| Formula | Space group | System | Functional | Remark | Result | expt. |
|---|---|---|---|---|---|---|
| RbOH | P4/nmm | - | DFT-r2SCAN | - | mass density 3.60 g cm⁻³; energy relative to competing phases 40 meV/atom; cohesive energy (E_coh) 3.34 eV/atom | RbOH (P21/m): density 3.203 g/cm³ (284 K) |
| magnesite (magnesium carbonate) | R-3c | +1% biaxial strain in the (0001) plane | HSE06@PBE | - | computed band gap E_g 7.20 eV | - |
| BiPTa2O4S4 | Cm | sheet, 2 layers | PET-OMAD-S+D3(BJ) (machine-learned potential) | - | cleavage energy 0.59 J/m² | - |
| Zr5Sn3 | P63/mcm | - | a learned potential, quasi-harmonic to first order, on a structure that the potential relaxed and DFT didn't | - | average linear thermal expansion coefficient at 300 K (machine-learning potential) 8.0 ppm/K; linear thermal expansivity α averaged over 300–1000 K with a machine-learned force field 8.3 ppm/K; MLIP-predicted mode-averaged Gruneisen parameter at T = 300 K 1.55; thermal pressure coefficient at 300 K from a machine-learning potential 2.74 MPa/K; α_a(300 K) from a machine-learned interatomic potential 6.2 ppm/K; linear thermal expansion coefficient along the b axis at 300 K from a machine-learned potential 6.2 ppm/K | - |
| CsRb2AlF6 | P4/nmm | - | DFT-r2SCAN | - | maximum zone-center phonon frequency without the nonanalytic correction 593 cm^-1; wavenumber of the most intense infrared absorption band 571 cm^-1; strength of the most intense infrared absorption line normalised to the summed strength of all lines 46 %; integrated molar absorption coefficient of the strongest IR line 1014 km/mol per formula unit; summed intensity of all IR-active modes per unit volume 12.31 km/mol per Å³ | - |
| LuIn3 | Pm-3m | - | DFT-PBEsol | - | min. optical phonon freq. at Γ (imag. as negative) 89.23 cm^-1; λ_e-ph 0.462; average distance an electron travels between collisions at 300 K 10.20 nm | - |
| Li4RhH4 | I4/m | - | DFT-PBEsol | - | formation energy from the elements -0.45 eV/atom | - |
| Y2CI2 | P-3m1 | - | DFT-r2SCAN | - | high-frequency relative permittivity 7.67 | - |
| Li2InAlF6 | P63 | - | DFT-r2SCAN | - | magnetization M 0.00 Bohr magnetons per atom | - |
| Na3AgO2 | Ibam | neutral Ag-site vacancy (VAg) | DFT-r2SCAN | - | change in total supercell magnetisation on introducing a vacancy 0.00 μB | - |
| K2NaBF6 | Fm-3m | - | DFT-r2SCAN | - | mean atomic volume 11.8 A^3/atom | - |
| ordered In0.75Ga0.25N | P-4m2 | - | PET-OMAD-S (machine-learned potential) | - | bulk modulus K 140 GPa | - |
| ThMnNiSi2 | P42/mmc | - | DFT-r2SCAN | - | formation energy from the elements -0.71 eV/atom | - |
| BeB2C2 | P63/mmc | - | DFT-r2SCAN | - | mean atomic volume 7.8 A^3/atom | - |
| LiAg2F4 | I4/mcm | - | DFT-r2SCAN | - | mass density 5.14 g cm⁻³; energy relative to competing phases 63 meV/atom; cohesive energy (E_coh) 3.30 eV/atom | - |
| CuHgAlSe3 | Cm | - | a calculation of effective masses (r²SCAN on HSE06's structure, without spin-orbit coupling) | - | mean hole effective mass m_h* 0.65 m_e; conduction-band density of states effective mass 0.08 m_e; effective electron mass m_n* in the direction of lowest mass 0.07 m_e; maximum directional electron effective mass 0.11 m_e; interband spacing to the next-higher band at the electron band edge 2.03 eV; hole density-of-states effective mass 2.37 m_e | - |
| ordered MoS1.5Se0.5 | C2/m | 2D slab, 1 layer | MACE-MPA-0+D3(BJ) (machine-learned potential) | - | cleavage energy 0.54 J/m² | - |
| hexagonal molybdenum monophosphide | - | at 8 GPa | DFT-PBEsol | - | D(E) averaged from about 0.2 eV below to about 0.2 eV above E_F 0.361 states/eV per atom; mean Fermi velocity ⟨v_F⟩ 6.612 10⁵ m/s; shear modulus (VRH average) 158.3 GPa; modulus of elasticity (Hill average) 397.9 GPa; c11 408.9 GPa; c12 159.7 GPa | - |
| Ba2AgTaO6 | Fm-3m | - | DFT-r2SCAN | - | largest atom-resolved magnetic moment 0.64 μB; spontaneous magnetization 0.00 T; energy of the lowest non-ferromagnetic order relative to the ferromagnetic state -113 meV per magnetic atom | - |
| CsBrF | I4/mmm | - | DFT-r2SCAN | - | clamped-ion permittivity ε_∞ computed with the r2SCAN functional 2.77 | - |
| rock-salt LiCl | Fm-3m | - | DFT-HSE06 | - | computed band gap E_g 7.78 eV | band gap 9.5 eV (NaCl structure, approximate value) |
| TaRu3 | Pm-3m | - | DFT-PBEsol | - | bulk modulus K 306 GPa | - |
| MgGeO3 | C2/m | (001) surface, 5.9 Å film | DFT (LDA) | - | computed band gap E_g 2.22 eV | bulk MgGeO3 (Pbca): optical gap 5.68 eV (polycrystal, 295 K, diffuse reflectance) |
| nickel(II) chromite | Imma | - | r²SCAN+U | - | mass density 5.21 g cm⁻³; energy relative to competing phases 22 meV/atom | NiCr2O4 (spinel, Fd-3m): density 5.27 g/cm³ |
| ordered Si0.5Ge0.5 | P-6m2 | -1% biaxial strain in the (10-10) plane | Tersoff (force field) | - | min. optical phonon freq. at Γ (imag. as negative) 123.5 cm^-1 | - |
| LiNiAs | P63/mmc | - | DFT-r2SCAN | - | mean atomic volume 12.9 A^3/atom | - |
| CuPtO2 | Pmmm | - | DFT-PBE | - | mass density 9.80 g cm⁻³; cohesive energy (E_coh) 4.29 eV/atom; density of states at the Fermi energy 0.44 per eV per atom | - |
| α-dilithium oxide | - | -1.2% biaxial strain in the (111) plane | DFT-r2SCAN | - | E_strain 2.038 meV/atom; mean biaxial stress (tension positive) -2.837 GPa | - |
| Na4SnSb3 | Pmm2 | wavelength: 633, thickness: 10 | PBE, for the best-conducting or the mean polarisation | - | lowest plasmon energy (best-conducting or mean polarization) 1.28 eV | - |
| Au2TlBi | P-6m2 | - | PBEsol with the coupling to phonons | - | linear specific heat coefficient 5.75 mJ/(mol K²) | - |
| L12 Ni3Mn | - | (111) surface plane, 6.1 Å film | DFT-PBE | doubtful: it includes the strain energy of another functional's geometry | surface energy γ 2.03 J/m² | - |
| Ba3TiWO8 | R3m | - | DFT-r2SCAN | - | formation energy from the elements -3.08 eV/atom | - |